{"formula": "FeAg₂O₄", "sg": "No. 62", "xc": "DFT (r2SCAN)", "volume [Å³/atom]": 13.2}
{"formula": "indium monoiodide", "sg": "No. 63", "xc": "DFT (PBEsol)", "volume [Å³/atom]": 34.7, "observed": "volume 37.20 Å³/atom (diffraction)"}
{"formula": "Au₅Li", "sg": "No. 216", "xc": "DFT (PBEsol)", "volume [Å³/atom]": 18.4}
{"formula": "iridium(IV) fluoride", "sg": "No. 43", "xc": "optB86b-vdW", "volume [Å³/atom]": 12.8}
{"formula": "KLiTe", "sg": "Pnma", "xc": "HSE06+D3", "volume [Å³/atom]": 26.3, "observed": "KLiTe (P4/nmm): volume 30.12 Å³/atom (diffraction)"}
{"formula": "Mg(OH)F", "sg": "Pnma", "xc": "r2SCAN+rVV10", "volume [Å³/atom]": 8.8, "observed": "volume 9.10 Å³/atom (diffraction)"}
{"formula": "SnHfO₄", "sg": "No. 141", "xc": "DFT (r2SCAN)", "volume [Å³/atom]": 12.9}
{"formula": "rock-salt caesium chloride", "xc": "PBEsol+D3(BJ)", "volume [Å³/atom]": 37.8, "observed": "volume 43.24 Å³/atom (diffraction)"}
{"formula": "SnNa₄Sb₃", "sg": "No. 38", "xc": "r2SCAN+rVV10", "volume [Å³/atom]": 25.8}
{"formula": "InAg₂", "sg": "No. 166", "xc": "MACE-MPA-0 (machine-learned potential)", "volume [Å³/atom]": 20.2}
{"formula": "sodium monoxide", "sg": "No. 225", "case": "external pressure of 5 GPa", "xc": "DFT (r2SCAN)", "volume [Å³/atom]": 12.9, "observed": "Na2O (Fm-3m) at ambient pressure: volume 14.25 Å³/atom (diffraction)"}
{"formula": "BaCeO3", "sg": "Pnma", "xc": "DFT (r2SCAN)", "volume [Å³/atom]": 17.1, "observed": "volume 17.01 Å³/atom (diffraction)"}
{"formula": "Be₂ThH₂", "sg": "No. 53", "xc": "DFT (r2SCAN)", "volume [Å³/atom]": 11.3}
{"formula": "GdRuSi", "sg": "P4/nmm", "xc": "DFT (r2SCAN)", "volume [Å³/atom]": 19.6, "observed": "volume 19.11 Å³/atom (diffraction)"}
{"formula": "Li3AlSb2", "sg": "Ibam", "xc": "r2SCAN+rVV10", "volume [Å³/atom]": 21.6}
{"formula": "Co₁₁Gd₃B₄", "sg": "No. 191", "xc": "DFT (r2SCAN)", "volume [Å³/atom]": 11.9}
{"formula": "Bi₈La₇Ba", "sg": "No. 166", "xc": "r2SCAN+rVV10", "volume [Å³/atom]": 37.3}
{"formula": "InAlZnSe₄", "sg": "No. 82", "xc": "DFT (PBEsol)", "volume [Å³/atom]": 24.9}
{"formula": "carborundum", "sg": "No. 156", "xc": "DFT (PBEsol)", "volume [Å³/atom]": 10.4, "observed": "SiC (R3m): volume 10.33 Å³/atom (diffraction)"}
{"formula": "CdMgGe₂P₄", "sg": "No. 82", "xc": "r2SCAN+rVV10", "volume [Å³/atom]": 22.0}
{"formula": "zinc zirconate", "sg": "No. 161", "xc": "DFT (r2SCAN)", "volume [Å³/atom]": 11.7}
{"formula": "LuCsO₂", "sg": "No. 194", "xc": "DFT (r2SCAN)", "volume [Å³/atom]": 17.6}
{"formula": "NaCo₂O₄H", "sg": "No. 11", "case": "non-spin-polarized", "xc": "DFT (r2SCAN)", "volume [Å³/atom]": 8.5}
{"formula": "cubic aluminum monophosphide", "case": "external pressure of 1.5 GPa", "xc": "DFT (PBEsol)", "volume [Å³/atom]": 20.1}